Calculated properties

1. pyrochlore Lu2V2O7, double counting: following, kelvin: 600: PBEsol+DMFT at 600 K, paramagnetic DMFT bandgap Eg in the PM phase 0.7 eV, maximum persistent local moment μ_loc (one Cartesian component, paramagnetic DMFT) 1.0 μB, largest equal-time local moment along one axis in DMFT 1.52 μB
2. CsSrCu4Si2 (P63/mmc): r2SCAN+rVV10 atomic volume 21.5 A^3/atom
3. InAl2P2As (#119): PBEsol hole conductivity effective mass (directional harmonic mean) 0.240 mₑ, arithmetic mean of the Voigt and Reuss shear moduli 38.72 GPa, Young's modulus (Voigt–Reuss–Hill average) 99.11 GPa, c11 135.3 GPa, c12 33.10 GPa
4. Ag2Ti2P2S11 (#62): r2SCAN+rVV10 magnetic moment 0.00 μB/atom
5. CaHf(BO3)2 (R-3): a hybrid's calculation of manganese's light (HSE06 ΔSCF on r2SCAN+U's structure, scaled to measurement) emission energy Eem of Mn²⁺ 2.34 eV
6. PdGe2 (Pa-3): r2SCAN atomic volume 18.6 A^3/atom
7. calcite-type sodium nitrate: PBEsol (remark: doubtful) hole conductivity effective mass (directional harmonic mean) 6.757 mₑ
8. LaCuBeSi2 (#119): r2SCAN density 5.37 g/cm^3, energy relative to the most stable decomposition products 22 meV/atom, cohesive energy 4.70 eV atom⁻¹, DOS at the Fermi level 0.23 per eV per atom